NiTaNb2W4 (C2/m) ((001) in-plane biaxial strain of -3%) was studied in DFT-r2SCAN, where its calculated band gap Eg equals 0.00 eV.

Mg2Zr2(TeO6)(BO3)2 (R3) was studied in DFT-r2SCAN, where its calculated band gap Eg equals 4.14 eV.

CsTlIn2I4 (P2/m) (under uniaxial strain of +1% in the [010] direction) was studied in DFT (LDA), where its calculated band gap Eg equals 1.85 eV.

Within DFT-HSE06, Ti2RuZn (P4/mmm) (uniaxial ε_[001] = +2%, ε⊥ = 0) is found to have a calculated band gap Eg of 0.00 eV.

RbCuO (I4/mmm) was studied in DFT-HSE06, where its calculated band gap Eg equals 2.75 eV.

GaAlPSb (Pmm2) was studied in BLYP, where its calculated band gap Eg equals 0.21 eV.

Within DFT-HSE06, Sb3O4F (P21/c) is found to have a calculated band gap Eg of 3.99 eV.

Pd3In4 (R-3m) was studied in DFT-r2SCAN, where its calculated band gap Eg equals 0.00 eV.

Within DFT-HSE06, Na2H4Te2O7 (P-1) is found to have a calculated band gap Eg of 5.02 eV.

Within r2SCAN+rVV10, C14H22Cl4N4 (P-1) is found to have a calculated band gap Eg of 3.08 eV.

In experiments on YVO4 (I41/amd), the band gap is 3.8 eV (zircon, single crystal, optical absorption and reflectance). Within DFT-PBE, YVO4 (I41/amd) is found to have a calculated band gap Eg of 2.90 eV.

Within DFT-HSE06, RbLiB2Cl8 (R-3) is found to have a calculated band gap Eg of 7.64 eV.

Within GFN1-xTB (tight binding), GaB3N4 (Imm2) (remark: doubtful: it relaxed to a cell whose proportions differ from the given one's by over 8%) is found to have a calculated band gap Eg of 1.02 eV.

C6H8N10O10 (P-1) was studied in DFT-HSE06, where its calculated band gap Eg equals 3.39 eV.

Within DFT-HSE06, CrCo5Al4 (P4/mmm) is found to have a calculated band gap Eg of 0.00 eV.

Ta5C3Sb2 (R-3m) was studied in HSE12s, where its calculated band gap Eg equals 0.00 eV.